Experimental results

- Mg2SiO4 (spinel, Fd-3m, 56 atoms per cell): unit cell volume (measured) 527.9 Å³, or 9.43 Å³ per atom
- RbFe2As2 (tetragonal ThCr2Si2 type, I4/mmm, Z = 2, 300 K, powder X-ray diffraction): unit cell volume (measured) 216.7 Å³, or 21.67 Å³ per atom
- AgAuCl4 (C2/c, 24 atoms per cell, diffraction): unit cell volume (measured) 597.2 Å³, or 24.88 Å³ per atom
- CuMoO4 (P-1, Z = 2, diffraction): unit cell volume (measured) 133.5 Å³, or 11.13 Å³ per atom
- CaH2O2 (P-3m1, Z = 1, 298 K, diffraction): unit cell volume (measured) 54.86 Å³, or 10.97 Å³ per atom
- ErRh3B (Pm-3m, Z = 1, polycrystal): unit cell volume (measured) 71.53 Å³, or 14.31 Å³ per atom
- CrSe (NiAs type, P63/mmc, Z = 2): unit cell volume (measured) 70.15 Å³, or 17.54 Å³ per atom
- PrH3 (face-centred cubic, Fm-3m, 16 atoms per cell): unit cell volume (measured) 165.1 Å³, or 10.32 Å³ per atom
- UO2 (fluorite, Fm-3m, 12 atoms per cell): unit cell volume (measured) 163.4 Å³, or 13.62 Å³ per atom
- SmN (Fm-3m, 8 atoms per cell, diffraction): unit cell volume (measured) 127.1 Å³, or 15.89 Å³ per atom
- NbBe12 (I4/mmm, Z = 2, X-ray diffraction): unit cell volume (measured) 229.9 Å³, or 8.84 Å³ per atom
- Ba3Cu4SbS6O (Pnma, 60 atoms per cell, 293 K, diffraction): unit cell volume (measured) 1370 Å³, or 22.84 Å³ per atom